Calculated properties

At the PBEsol level, orthorhombic dimanganese nitride (Pnnm) (+2% biaxial strain in the (001) plane) shows a net spin moment of 1.27 Bohr magnetons per atom. According to r2SCAN+rVV10, monoclinic cuprous ferrite (C2/m) has a net spin moment of 0.00 Bohr magnetons per atom. Measurements on CuFeO2 (delafossite, rhombohedral, R-3m) find a saturation moment per atom of 1.25 μB (powder, in a saturating field, 8 K, pulsed-field magnetization). According to r2SCAN-L, orthorhombic Co3Ni3Cu2 (Pmm2) (1 + 1 superlattice) has a net spin moment of 0.84 Bohr magnetons per atom. At the r²SCAN level, tetragonal MgPd5Te (P4/mmm) shows a net spin moment of 0.00 Bohr magnetons per atom. According to rMS-RPBEl, monoclinic Fe2Pt3Ni2 (Cm) (-2% biaxial strain in the (010) plane) has a net spin moment of 1.18 Bohr magnetons per atom. According to HSE06, tetragonal Co4AgRu5 (P4/mmm) (+2% uniaxial strain along [100], other dimensions held) (remark: doubtful) has a net spin moment of 1.73 Bohr magnetons per atom. At the r2SCAN+rVV10 level, monoclinic ordered CrGaSe1.5S1.5 (Cm) shows a net spin moment of 0.60 Bohr magnetons per atom. At the r2SCAN+U level, monoclinic KMnGeF5 (C2/c) shows a net spin moment of 0.00 Bohr magnetons per atom.